DFT results

- SnSe (P63mc): r2SCAN+rVV10 density 5.70 g/cm^3, energy above the convex hull of competing phases 56 meV/atom, cohesive energy 3.51 eV per atom [experiment: SnSe (Pnma): cohesive energy = 619 kJ/mol, or 3.21 eV per atom (heats of formation); SnSe (orthorhombic distorted rock salt, Pnma): density = 6.18 g/cm³ (300 K)]
- KBa$_{4}$Sb$_{3}$O (#140): r2SCAN density 4.87 g/cm^3, energy above the convex hull of competing phases -47 meV/atom, cohesive energy 3.73 eV per atom
- beryllium telluride (#216), +1.6% biaxial strain in the (001) plane: PBEsol density 5.052 g/cm^3, avg. NN distance r$_{NN}$ 2.444 Å, smallest first-neighbour distance of tellurium 2.444 Å, longest Te–neighbour distance in the first coordination sphere 2.444 Å, perpendicular strain ε$_{⊥}$ along the (001) normal -1.306 % [experiment: unstrained BeTe (F-43m): density = 5.09 g/cm³]
- hexagonal close-packed lutecium: r2SCAN bulk modulus K 47 GPa [experiment: bulk modulus = 47.6 GPa (hcp, 300 K)]
- ditechnetium heptoxide (#61): r2SCAN+rVV10 magnetic moment 0.00 μB per atom
- YbHg3 (P63/mmc): phonons alone in PBEsol, at 300 K electron λ$_{mfp}$(300 K) 7.4 nm
- TiVCN (#156): WC mean atomic volume 9.4 Å3/atom
- calcium magnesium nitride (#164): B3LYP calculated VBM–CBM gap 3.89 eV [experiment: band gap = 3.2 eV (trigonal P-3m1, powder, 300 K, diffuse reflectance)]
- Hf$_{3}$Se$_{2}$S$_{7}$ (#2): HSE06+D3 magnetic moment 0.00 μB per atom
- ε-HfH2 (I4/mmm), +1.6% biaxial strain in the (001) plane, other dimensions held: r2SCAN electronic DOS in a window of about ±0.2 eV centered on the Fermi energy 0.160 states/eV per atom, mean Fermi velocity ⟨v$_{F}$⟩ 5.257 10⁵ m/s, direction-averaged Drude plasma frequency 4.028 eV, in-plane Drude plasma frequency 4.033 eV, unscreened plasma frequency along c 4.020 eV, ρ × λ (directional average) 19.60 10⁻¹⁶ Ω m²
- NaNbN2 (R-3m): HSE06 E$_{form}$ -0.84 eV per atom
- Pb2Th5O12 (C2/m): PBEsol density 9.66 g/cm^3
- B2NP (P-4m2): GFN1-xTB (tight binding) conduction-band effective mass 0.62 m_e
- WPo3O9 (R-3), scheme: MBD-FI, parts: layers: HSE06 without dispersion (on r2SCAN+rVV10's structures) E$_{exf}$ (HSE06, no dispersion) 20.5 meV/Å²
- CsBaBi$_{6}$ (#166): r2SCAN degree of current spin polarization (negative when minority-spin dominated) 0.0 %, smallest principal plasma frequency 0.53 eV, maximum plasma frequency over all directions 3.44 eV, resistivity–mean free path product 30.8 10⁻¹⁶ Ω m², resistivity times electron mean free path along the axis where the product is smallest 20.9 10⁻¹⁶ Ω m², resistivity–mean free path product along the least favorable axis 598.2 10⁻¹⁶ Ω m²
- Li$_{4}$Mo$_{5}$O$_{10}$ (#2): r2SCAN magnetic moment 0.00 μB per atom
- NaSrAg2As2 (P-3m1): r2SCAN density 5.58 g/cm^3, energy above the convex hull of competing phases 54 meV/atom, cohesive energy 2.97 eV per atom, density of states at the Fermi energy 0.29 per eV per atom
- K$_{4}$H$_{3}$Cl (#221): r2SCAN (remark: doubtful: it includes the strain energy of another functional's geometry) E$_{mix}$ (ref. KCl and KH, both Fm$\bar{3}$m) 33.23 meV/atom
- 3R-tantalum disulphide (#160), 2D form, 4 layers: rev-vdW-DF2 cleaving energy 0.40 J m-2
- BaZnAlI$_{7}$ (#1): r2SCAN+rVV10 mean atomic volume 42.9 Å3/atom
- Li$_{5}$Hg$_{2}$As$_{3}$Se$_{12}$ (#82): r2SCAN E$_{form}$ -0.55 eV per atom
- CsNiPdF5 (Imma): r2SCAN+U maximum altermagnetic splitting ΔE$_{max}$ 0.18 eV, avg. altermagnetic splitting ΔE$_{avg}$ 0.016 eV, altermagnetic (AM) stabilisation energy ΔE = min(E$_{non}$-AM) − min(E$_{AM}$) 1.0 meV per magnetic atom
- LaY3S4 (Pm-3m): PET-OMAD-S (machine-learned potential) E$_{form}$ -2.10 eV per atom
- Li$_{12}$BaGe$_{4}$ (#204): r2SCAN (remark: the magnetic order is undecided) largest local moment 0.09 Bohr magnetons, μ$_{0M}$ 0.03 T, abs(P(E$_{F}$)) 39 %, energy of the lowest non-ferromagnetic order relative to the ferromagnetic state 3 meV per magnetic atom